Computed values

SrY₂O₄(001)/t-HfO₂(100) heterointerface
functional: r²SCAN+rVV10 with HSE06 band edges
valence band offset (SrY₂O₄ relative to HfO₂): 1.18 eV
conduction band offset (SrY₂O₄ relative to HfO₂): 0.18 eV

SrLiBiTe₃ (#11)
functional: PBEsol
formation enthalpy: -0.9 eV per atom

C₈H₄Cl₂S₈ (#12)
functional: r²SCAN+rVV10
average C Bader charge: -0.33 e
average H Bader charge: 0.13 e
average S Bader charge: 0.43 e
average Cl Bader charge: -0.66 e

YH₂(110)/CaTiO₃(100) interface
functional: r²SCAN+rVV10 with HSE06 band edges
remark: this method failed a lab check: a barrier's change between two metals on one substrate
n-SBH: 0.16 eV
p-SBH: 3.77 eV

La₃TcO₇ (#63)
functional: r2SCAN
E above hull: 6 meV/atom
cohesive energy (E_coh): 6.56 eV per atom
theoretical density: 6.50 g/cm³

Ta4Ru2NiAl9 (P4mm)
functional: BEEF-vdW
formation enthalpy: -0.3 eV per atom

NiRh₅In₆ (#10)
functional: r2SCAN
bulk modulus B: 164 GPa

LiCu₃TiSe₄ (#215)
functional: PBEsol
stiffness matrix element C44: 17.84 GPa
isotropic Poisson ratio (VRH): 0.324
polycrystalline longitudinal sound velocity: 3.935 km s⁻¹
polycrystalline transverse sound velocity: 2.007 km s⁻¹
Debye temperature Θ_D from the average sound velocity: 246.6 K

SrCo₂GeN (100) (#63), top layer SrCo₂GeN, then SrCo₂GeN
functional: r2SCAN
Δz of surface Sr (positive away from the slab center): 0.07 Å
Δz of surface Co (positive away from the slab center): -0.20 Å
Δz of surface Ge (positive away from the slab center): -0.01 Å
Δz of surface N (positive away from the slab center): -0.07 Å

Sr2ZnAs2 (Cmc21), electrons
functional: r²SCAN + spin-orbit coupling
remark: The undoped crystal's own electrons and holes change the coefficient by 10 μV/K or more up to 10¹⁸ per cm³ at 900 K, and the second set's often at heavier doping and lower temperature too. Those values hang on the gap, and on giving electrons and holes the same relaxation time. r2SCAN usually makes a gap too narrow. HSE06 gives these bands a gap of 1.12 eV
peak relaxation-time-normalized power factor at 300 K: 3.4 ×10¹⁰ W/(m K² s)
peak relaxation-time-normalized power factor at 600 K: 10 ×10¹⁰ W/(m K² s)
peak relaxation-time-normalized power factor at 900 K: 20 ×10¹⁰ W/(m K² s)

AgCu₂NbSe₄ (#111), W dopant on a Nb site (WNb), at the chemical potential limit most favorable to the defect
functional: r²SCAN+rVV10 with HSE06 band edges
defect formation energy of the +1 charge state for E_F at the valence band edge: 0.15 eV
defect formation energy of the -1 charge state for E_F at the valence band edge: 3.39 eV

Sc₂SbTe (#194)
functional: r²SCAN+rVV10
Sc-projected mean phonon frequency: 183 cm-1
Sb-projected mean phonon frequency: 128 cm-1
Te-projected mean phonon frequency: 111 cm-1

Be₂Zn₅S₇ (#160), (0001) in-plane biaxial strain of +3%, no out-of-plane cell relaxation
functional: HSE06
CBM effective mass: 0.25 m_e

Sr₂O(OH)₂ (#164)
functional: r2SCAN
r2SCAN-calculated gap in the absence of spin-orbit effects: 4.07 eV

LaNi2AsP (P4/nmm)
functional: r2SCAN
remark: metallic, and in good metals electrons carry most of the heat
bulk/shear modulus ratio: 1.97
speed of longitudinal sound waves: 5.48 km s⁻¹
transverse wave speed c_T: 3.01 km s⁻¹
mean sound velocity v_m: 3.36 km s⁻¹
θ_D: 395 K
minimum lattice thermal conductivity: 1.0 W/mK

BiRhO3 (Pnma), (011) surface, ending in half a plane of Rh over O and Bi
functional: r2SCAN
surface energy σ: 0.9 J m⁻²

SnGeSe₃ (#162)
functional: r²SCAN+rVV10
resistivity–mean free path product along the worst axis: 38.0 ×10⁻¹⁶ Ω m²

CsLiNbCl₆ (#163)
functional: r²SCAN+rVV10
mean atoms-in-molecules (AIM) basin volume for Cs: 38.8 Å³
mean atoms-in-molecules (AIM) basin volume for Li: 3.5 Å³
mean atoms-in-molecules (AIM) basin volume for Nb: 12.1 Å³
mean atoms-in-molecules (AIM) basin volume for Cl: 32.2 Å³

Ca₃Al₂Ge₃ (#63)
functional: r2SCAN
absorption cross section per unit volume of a small sphere in water from 400 to 700 nm: 9.1 μm²/μm³
absorption cross section per unit volume of a small sphere in water from 700 to 1350 nm: 4.2 μm²/μm³

amorphous O-Zr-Si (16.7 at.% Zr and 16.7 at.% Si, balance O), C dopant on an O site (CO)
functional: HSE06
remark: this method failed its lab check; a learned potential made the glass
SD of the (+2/+1) level above E_V over sites: 0.30 eV
SD of the (+1/0) level above E_V over sites: 0.51 eV
SD of the (0/-1) level above E_V over sites: 0.30 eV
SD of the (-1/-2) level above E_V over sites: 0.62 eV
SD of the (+2/0) level above E_V over sites: 0.21 eV
SD of the (+1/-1) level above E_V over sites: 0.33 eV

tetragonal zircon BiVO₄, Sn dopant on a Bi site (Sn_Bi)
functional: r²SCAN with HSE06 band edges
E_ZPL (hole capture, initial charge -1): 2.03 eV
lattice relaxation energy for hole capture by the -1 charge state: 0.76 eV
mean energy of the phonons coupled to hole capture by a centre of charge -1: 60 meV
lower limit of the Huang-Rhys parameter for hole capture at q = -1: 12.8
photoluminescence peak energy for radiative recombination of a valence-band hole with the defect in charge state -1: 1.27 eV

ordered Cd₀.₂₅Zn₀.₇₅Se₀.₇₅Te₀.₂₅ (#156), [112̄0] axis strained uniaxially by -0.75%
functional: SevenNet-0 (machine-learned potential)
lowest optical phonon frequency at Γ (imaginary shown as negative): 26.05 cm-1

Y2RhSb (P21/m)
functional: r2SCAN
interband contribution to ε_2 at 0.5 eV: 23
interband contribution to ε_2 at 0.75 eV: 25
interband contribution to ε_2 at 1 eV: 28
interband contribution to ε_2 at 1.25 eV: 25
interband contribution to ε_2 at 1.5 eV: 23
interband contribution to ε_2 at 2 eV: 17

Mo3Pd2N (P4132)
functional: r²SCAN+SOC
near-Fermi-level density of states (DOS, window half-width ≈ 0.4 eV): 0.514 states/eV per atom

TbNiSb(110)/hexagonal MoTe₂(0001) interface
functional: r²SCAN+rVV10
work of separation (WoS): 0.778 J m⁻²
smallest cross-interface atomic separation: 2.51 Å
interface dipole potential step ΔV: -0.560 eV

AuCu3-type ScIn₃
functional: r2SCAN
absorption cross section per unit volume of a small sphere in water from 400 to 700 nm: 14 μm²/μm³
absorption cross section per unit volume of a small sphere in water from 700 to 1350 nm: 3.3 μm²/μm³

CsMgAcF₆ (#74)
functional: r2SCAN
electron mass parallel to the a-axis: 0.48 m_e
effective electron mass in the b direction: 0.52 m_e
electron mass parallel to the c-axis: 0.53 m_e

Fr₃OI (#194)
functional: r2SCAN
CBM effective mass: 0.27 m_e

monoclinic HfO2 (P21/c), Sc on Hf's site next to interstitial Cu
functional: HSE06
metastable acceptor ionization energy (0/−): 5.21 eV
metastable acceptor level (0/−) below E_c: 0.48 eV
metastable double acceptor level (−/2−) above E_v: 4.88 eV
metastable double acceptor level (−/2−) below E_c: 0.81 eV

Rb₂Sr(CO₃)₂ (#166)
functional: r2SCAN
unsigned quadrupole coupling constant (QCC) of Sr: 2.02 MHz
highest NQR transition frequency for Sr: 0.337 MHz
C-site V_zz: 3.10 ×10²¹ V/m²
asymmetry parameter of the electric field gradient at C: 0.00
O-site V_zz: 12.2 ×10²¹ V/m²
asymmetry parameter of the electric field gradient at O: 0.99

Zr₂BeAs (#11)
functional: r2SCAN
bulk modulus B: 139 GPa

scheelite-type CaMoO4 (I41/a)
functional: r2SCAN
mean atomic volume: 13 Å^3/atom
experiment: volume 12.98 Å³/atom (diffraction)